We ran r²SCAN on hexagonal Cl1 H1 O1 Sr1 (P6₃mc) and found that its energy above hull is 0.0 meV/atom, its cohesive energy is 4.42 eV/atom and its density is 3.13 g/cm³.
We ran r²SCAN+rVV10 on Ag(O2)F2 (C2/m) and found that its energy above hull is 58 meV/atom, its cohesive energy is 2.90 eV/atom and its density is 4.02 g/cm³.
When tetragonal N2 Pa1 Te1 Y1 (I4mm) is calculated with r²SCAN, the energy above hull is 0.0 meV/atom, the cohesive energy is 6.42 eV/atom, the density is 7.97 g/cm³ and the formation energy with spin-orbit coupling is -1.963 eV/atom.
When hexagonal Ag1 S7 Si1 Y3 (P6₃) is calculated with r²SCAN, the energy above hull is 11 meV/atom, the cohesive energy is 5.09 eV/atom and the density is 4.20 g/cm³.
We ran r²SCAN on rhombohedral Cs1 Li6 Nb1 O6 (R3̄m) and found that its energy above hull is 24 meV/atom, its cohesive energy is 4.69 eV/atom and its density is 4.10 g/cm³.
We ran r²SCAN+rVV10 on ZnGa2S4 (R-3m) and found that its energy above hull is 83 meV/atom, its cohesive energy is 3.67 eV/atom and its density is 3.92 g/cm³. Measurements on ZnGa2S4 (defect chalcopyrite, I-4) find a density of 3.8 g/cm³ (structure uncertain).
We ran r²SCAN+U on La5CoRe3O16 (P-1) and found that its energy above hull is 12 meV/atom, its density is 8.05 g/cm³ and its formation energy with spin-orbit coupling is -2.865 eV/atom.
We ran r²SCAN+U on trigonal Cl6 Mn1 Na1 Pu1 (P3̄1c) and found that its energy above hull is 21 meV/atom and its density is 3.66 g/cm³.
We ran r²SCAN+rVV10 on rhombohedral As1 Ca1 La1 S1 (R3m) and found that its energy above hull is 94 meV/atom, its cohesive energy is 5.21 eV/atom and its density is 4.47 g/cm³.
We ran r²SCAN on monoclinic Al3 Eu1 Gd1 O7 (P2₁) and found that its energy above hull is 8 meV/atom, its cohesive energy is 6.47 eV/atom and its density is 5.34 g/cm³.
We ran r²SCAN on orthorhombic Ga1 N3 Sr3 (Pnma) and found that its energy above hull is 84 meV/atom, its cohesive energy is 3.95 eV/atom and its density is 5.18 g/cm³. In experiments on Ga1 N3 Sr3 (hexagonal, P63/m), the density is 4.616 g/cm³ (235 K, calculated from X-ray cell).
When tetragonal Cr1 Fe1 O6 Te1 (P4₂nm) is calculated with r²SCAN+U, the energy above hull is 2 meV/atom, the density is 5.76 g/cm³ and the formation energy with spin-orbit coupling is -1.696 eV/atom.
We ran r²SCAN on Nb2Cr4Si5 (Ibam) (remark: One compound that might be among its lowest competing phases, Nb3Cr8Si8 (from the Materials Project, space group Pnma, with 76 atoms in its primitive cell), went uncalculated, so the energy above the hull may be too low) and found that its energy above hull is 0.0 meV/atom.
When tetragonal Ag2 Ca2 Cs1 F7 (I4/mmm) is calculated with r²SCAN, the energy above hull is 76 meV/atom, the cohesive energy is 4.33 eV/atom and the density is 4.45 g/cm³.
When monoclinic Br1 N2 Pu1 Sm1 (P2₁/m) is calculated with r²SCAN (remark: 4f levels left out), the energy above hull is 1 meV/atom, the density is 7.67 g/cm³ and the net moment without 4f moments is 0.00 μB per formula unit.
When tetragonal Ba2 Cl2 Cu3 O4 (I4/mmm) is calculated with r²SCAN+U, the energy above hull is 0.0 meV/atom and the density is 4.68 g/cm³.
When monoclinic Cl8 Fe2 Na1 Rb3 (C2/m) is calculated with r²SCAN+U+rVV10, the energy above hull is 54 meV/atom and the density is 2.76 g/cm³.
We ran r²SCAN+U on orthorhombic Mn2 O3 Ra1 (Immm) and found that its energy above hull is 0.0 meV/atom, its density is 7.18 g/cm³ and its formation energy with spin-orbit coupling is -2.238 eV/atom.
When Li4GeSe4 (Cmcm) is calculated with r²SCAN, the energy above hull is 40 meV/atom, the cohesive energy is 3.32 eV/atom and the density is 3.50 g/cm³.
We ran r²SCAN on orthorhombic Ba1 C1 I1 N1 O1 (Pnma) and found that its energy above hull is 45 meV/atom, its cohesive energy is 5.25 eV/atom, its density is 4.26 g/cm³ and its formation energy with spin-orbit coupling is -1.533 eV/atom.
We ran r²SCAN on orthorhombic C1 Nd2 O5 (Cmcm) (remark: 4f levels left out) and found that its energy above hull is 0.0 meV/atom and its density is 5.81 g/cm³. In the lab, C1 Nd2 O5 (P63/mmc) shows a density of 5890 kg/m³.
When monoclinic Cs5 F4 I1 (C2/m) is calculated with r²SCAN+rVV10, the energy above hull is 60 meV/atom, the cohesive energy is 3.52 eV/atom, the density is 4.49 g/cm³ and the formation energy with spin-orbit coupling is -2.633 eV/atom.
When NdSmO2(O2) (Cm) is calculated with r²SCAN (remark: 4f levels left out), the energy above hull is 2 meV/atom and the density is 6.98 g/cm³.
We ran r²SCAN on trigonal NaLa(SO₄)₂·H₂O (P3₁21) and found that its energy above hull is 0.0 meV/atom, its cohesive energy is 4.76 eV/atom and its density is 3.30 g/cm³.